Calculated properties

AgAl3As2Se2 (P-4m2, No. 115), vacant Al site, 2f site at (0.5, 0.5, 0.26), at the chemical potential limit giving the lowest defect formation energy
functional: r2SCAN with HSE06 band edges
defect formation energy at mid-gap: 2.49 eV

ZrC5H5Br3 (P-1, No. 2)
functional: r2SCAN+rVV10
DOS effective mass m_d* of the conduction band: 15 m_0
N_c at 300 K: 1.5e+21 cm⁻³
CB1–CB2 separation: 0.00 eV
effective mass of holes: 3.0 m_0
effective hole mass for density of states calculations: 2.7 m_0
effective density of states in the valence band at 300 K: 1.1e+20 cm⁻³

Sc2CF2 (P-3m1, No. 164)
functional: hybrid DFT (HSE06)
computed direct band gap: 2.385 eV

ZrPtAgIn (F-43m, No. 216)
functional: DFT (r2SCAN)
nearest-neighbour bond length d(Pt–In): 2.89 angstrom
nearest-neighbour bond length d(Zr–Ag): 2.89 angstrom
nearest-neighbour bond length d(Zr–Pt): 2.89 angstrom

Er3Pd20P6 (Fm-3m)
functional: DFT (r2SCAN)
erbium 5d density of states at the Fermi energy per eV per erbium atom: 0.46
palladium 4d density of states at the Fermi energy per eV per palladium atom: 0.27
phosphorus 3p density of states at the Fermi energy per eV per phosphorus atom: 0.40

Ca3Pd (Cmcm, No. 63)
functional: DFT (r2SCAN)
average partial charge on calcium by Bader partitioning: 0.97 e
average partial charge on palladium by Bader partitioning: -2.90 e

NaCrF4 (P21/c, No. 14)
functional: r2SCAN+U
DOS effective mass m_d* of the conduction band: 7.4 m_0
N_c at 300 K: 5.1e+20 cm⁻³
E(next same-spin CB) − E(lowest CB): 0.01 eV
effective mass of holes: 22 m_0
effective hole mass for density of states calculations: 19 m_0
effective density of states in the valence band at 300 K: 2.1e+21 cm⁻³

Y3ScS6 (R-3, No. 148)
functional: DFT (r2SCAN)
bulk modulus divided by modulus of rigidity: 2.66
compressional wave velocity: 5.65 km/s
v_t: 2.82 km/s
Debye sound velocity v_D: 3.17 km/s
Debye temperature: 325 K
amorphous limit of the lattice thermal conductivity: 0.74 W/(m·K)

Cu2C5NH4SBr (Pc, No. 7)
functional: DFT (r2SCAN)
electron Fröhlich coupling constant: 2.00
E_b (electron polaron): 36 meV
electron polaron effective mass: 3.4 m_0
hole Fröhlich coupling constant: 1.47
stabilisation energy of the hole polaron: 28 meV

Cr2O5 (Pmmn, No. 59)
functional: r2SCAN+U
formation energy: -1.71 eV/atom

ScIrSi (Pnma, No. 62)
functional: DFT (r2SCAN)
bulk elastic modulus: 181 GPa

Si3Ge7 (R3m, No. 160), biaxially strained by -2% in the (0001) plane
functional: DFT-PBEsol
min. optical phonon freq. at Γ (imag. as negative): 47.30 cm^-1

C11H10N2O4 (P-1, No. 2)
functional: hybrid DFT (HSE06)
computed smallest direct gap: 3.94 eV
computed E_g^SOC: 3.91 eV

BaCaAgBi (F-43m, No. 216)
functional: r2SCAN shifted to the HSE06 gap + SOC
direct absorption coefficient at 589 nm: 48 per μm
ideal solar cell efficiency for a 0.5 μm thick absorber with direct absorption only: 0.3 %

La3ScIn12 (P4/mmm, No. 123)
functional: DFT (r2SCAN)
second-order elastic constant C11: 90.0 GPa
second-order elastic constant C12: 38.8 GPa
second-order elastic constant C13: 39.4 GPa
second-order elastic constant C33: 88.7 GPa
second-order elastic constant C44: 32.5 GPa
second-order elastic constant C66: 29.1 GPa

β-FeSi2, (001) facet, terminated by 2 Si over 2 Fe, from the bulk band edges
functional: DFT (r2SCAN)
surface ionisation energy: 4.92 eV
observed: FeSi2 (β, Cmce): surface ionisation energy 4.71 eV (n-type epitaxial film, photoelectron threshold)

Y4Al2O9 (P21/c), at 600 K
functional: DFT (r2SCAN)
median mean free path (MFP) of heat-conducting phonons: 13 nm
median group velocity of heat-carrying phonons: 3.4 km/s
median phonon lifetime (heat-carrying modes): 4.0 ps

Cs2MgSn (Cmcm, No. 63)
functional: DFT-PBEsol
bulk elastic modulus: 12 GPa

TaVB4 (P6/mmm, No. 191)
functional: PET-OMAD-S (machine-learned potential)
elastic stiffness constant C44: 219.3 GPa
ν_VRH: 0.190
longitudinal acoustic velocity (polycrystalline average): 7.557 km/s
polycrystalline transverse sound velocity: 4.675 km/s
θ_D^el: 756.0 K

W2MoCo3 (Pmm2), at 1.5 GPa
functional: DFT (r2SCAN)
mean atomic volume: 12.9 A^3/atom

TiSi2 (Cmcm), on the lattice of ZrSi2
functional: DFT (r2SCAN)
density of states N(E) averaged over approximately E_F ± 0.2 eV: 0.317 states/eV per atom
direction-averaged Drude plasma frequency: 2.914 eV
bulk resistivity × MFP, directional mean: 25.67 10⁻¹⁶ Ω m²
observed: unstrained TiSi2 (Fddd): plasma energy 4.2 eV (Drude fit to optical constants)

La4PTe2S (P2/m, No. 10)
functional: r2SCAN+rVV10
formation energy: -2.04 eV/atom

BaSrMg2F8 (I-4)
functional: DFT (r2SCAN)
remark: without LO-TO splitting
highest Γ-point phonon frequency: 529 cm^-1

Na2CdGe2Se6 (Cc, No. 9)
functional: optB86b-vdW
mean atomic volume: 27.5 A^3/atom
observed: volume 27.11 Å³/atom (296 K, diffraction)

Cs2MnSe3 (Cmcm, No. 63)
functional: hybrid DFT (HSE06)
computed energy gap: 0.08 eV

RbSrBO3 (P63/mmc, No. 194)
functional: DFT (r2SCAN)
VB1–VB2 splitting: 0.00 eV

GaAl2S3 (C2/m, No. 12)
functional: SevenNet-0+D3(BJ) (machine-learned potential)
bulk elastic modulus: 34 GPa

LuCuAl (P-62m, No. 189)
functional: DFT (r2SCAN)
lutetium 5d density of states at the Fermi energy per eV per lutetium atom: 0.79
lutetium 4f density of states at the Fermi energy per eV per lutetium atom: 0.004
copper 3d density of states at the Fermi energy per eV per copper atom: 0.090
aluminum 3p density of states at the Fermi energy per eV per aluminum atom: 0.47

Pd5Pt6Zn (Immm, No. 71)
functional: DFT (r2SCAN)
maximum ρλ over the transport axes: 9.09 ×10⁻¹⁶ Ω m²

NH4CuPO4·H2O (Pmn21, No. 31)
functional: r2SCAN+rVV10
distance to the convex hull: 19 meV/atom
atomisation energy per atom: 4.13 eV/atom
mass density: 2.79 g cm⁻³

MgZnSeTe (R3m)
functional: SevenNet-l3i5 (machine-learned potential)
min. optical phonon freq. at Γ (imag. as negative): 49.03 cm^-1

Ba2PuPoO6 (C2/m, No. 12)
functional: DFT (r2SCAN)
magnetisation μ_0M: 0.28 T